Ni2VPO7 [No. 8], substitutional Pd impurity at the Ni site, 1 in 6 / HSE06 hybrid DFT / largest spin moment on one atom: 1.768 μB
Rb3MnO4 [No. 121], at 2 GPa / PBEsol+U / largest spin moment on one atom: 1.844 μB
CrPt3 [No. 194], spins parallel / DFT (PBEsol) / largest spin moment on one atom: 2.363 μB / density of states within about 0.4 eV of the Fermi level: 1.286 states/eV per atom / spin polarisation near the Fermi level: 53.86 % [lab value: CrPt3 (Pm-3m): ordered moment 2.88 μB (for Cr, polarized neutron diffraction)]
Ta2WVS8 [P3m1], neutral Ta vacancy (site 2 of 2), 36-atom cell / HSE06+D3(BJ) / largest spin moment on one atom: 1.208 μB
ZnCoS2 [P-4m2] / DFT-LDA / largest spin moment on one atom: 1.235 μB
SrRuCoO6 [No. 149] / AM05 / largest spin moment on one atom: 0.565 μB
CuSiSO2 [Pmc21] / PBEsol+D3 (remark: doubtful: the run may have ended in a false, metastable or unconverged electronic or spin state) / largest spin moment on one atom: 0.001 μB
hexagonal cesium vanadium trichloride, (11-20) slab, 10.8 Å film / HSE06 hybrid DFT (remark: not the ground state) / largest spin moment on one atom: 2.644 μB